Computed values

Calculations on tetragonal Sr2PtAu3Ge4 (space group P-4m2) with r²SCAN yield an atomic volume of 21.1 A^3/atom.

With r²SCAN, we obtain for Zr5Si2Te2 (space group Cmce) an atomic volume of 21.0 A^3/atom.

With r²SCAN+rVV10, we obtain for monoclinic NbCuAu3As3 (space group C2/m) an atomic volume of 17.4 A^3/atom.

With r²SCAN+rVV10, we obtain for TaNi4Al3 (space group R-3m) an atomic volume of 12.4 A^3/atom.

With r²SCAN+rVV10, we obtain for orthorhombic Tl2Se2S (space group Cmc2_1) an atomic volume of 28.3 A^3/atom.

With r²SCAN, we obtain for orthorhombic ordered Zr0.5Ti0.5Ni (space group Amm2) an atomic volume of 15.1 A^3/atom.

With PBEsol, we obtain for triclinic Ca4Cu4TeSSe4 (space group P-1) an atomic volume of 21.7 A^3/atom.

With r²SCAN, we obtain for orthorhombic NiAgCu3 (space group Imm2) (biaxially strained by +3% in the (001) plane) an atomic volume of 12.7 A^3/atom.

With MACE-MPA-0+D3(BJ) (machine-learned potential), we obtain for tetragonal AgGaS2 (biaxially strained by -1.6% in the (100) plane) an atomic volume of 21.1 A^3/atom. In experiments on unstrained AgGaS2 (I-42d), the volume is 21.30 Å³/atom (diffraction).

With rVV10, we obtain for rhombohedral Ca2AsPS6 (space group R3) an atomic volume of 24.5 A^3/atom.

Calculations on orthorhombic ordered Sn0.5Ge0.25Si0.25 (space group Pmm2) (P = 1 GPa) with r²SCAN yield an atomic volume of 27.4 A^3/atom.

With r²SCAN, we obtain for tetragonal In2AlAs2Sb (space group I-4m2) (P = 1.5 GPa) an atomic volume of 27.8 A^3/atom.

Calculations on tetragonal Cs4Os2O3Br9 (space group I4/mmm) with r²SCAN+rVV10 yield an atomic volume of 31.9 A^3/atom.

With r²SCAN, we obtain for AgInS2 (space group R3m) an atomic volume of 24.8 A^3/atom. Measurements on AgInS2 (R-3m) find a volume of 19.76 Å³/atom (diffraction).

With r²SCAN, we obtain for orthorhombic CaO2 (space group Immm) (P = 5 GPa) an atomic volume of 12.3 A^3/atom.

Calculations on TiS2 (space group P42/mnm) with SCAN yield an atomic volume of 19.6 A^3/atom. Measurements on TiS2 (C2/m) find a volume of 39.12 Å³/atom (diffraction).

Calculations on tetragonal Rh2Pt9Ag (space group P4/mmm) with r²SCAN yield an atomic volume of 15.2 A^3/atom.

With PET-OMat-S (machine-learned potential), we obtain for LiHClBr (space group Cm) an atomic volume of 23.7 A^3/atom.

With r²SCAN+rVV10, we obtain for Sc3TaC3 (space group P21/m) an atomic volume of 13.8 A^3/atom.

Calculations on orthorhombic AcNbO4 (space group Cmc2_1) with r²SCAN+rVV10 yield an atomic volume of 14.1 A^3/atom.

With r²SCAN, we obtain for U2Co6Al19 (space group C2/m) an atomic volume of 15.2 A^3/atom. Experiment gives U2Co6Al19 (C2/m) a volume of 15.50 Å³/atom (diffraction).

Calculations on orthorhombic tridymite (SiO2) (space group C222_1) (P = 3 GPa) with r²SCAN-L yield an atomic volume of 13.1 A^3/atom. Experiment gives SiO2 (C2221) at ambient pressure a volume of 15.08 Å³/atom (diffraction).

With r²SCAN+U, we obtain for Pb2FeO5 (space group Cmcm) an atomic volume of 14.9 A^3/atom.

With HSE06, we obtain for orthorhombic Al2TaNbS8 (space group Immm) an atomic volume of 20.0 A^3/atom.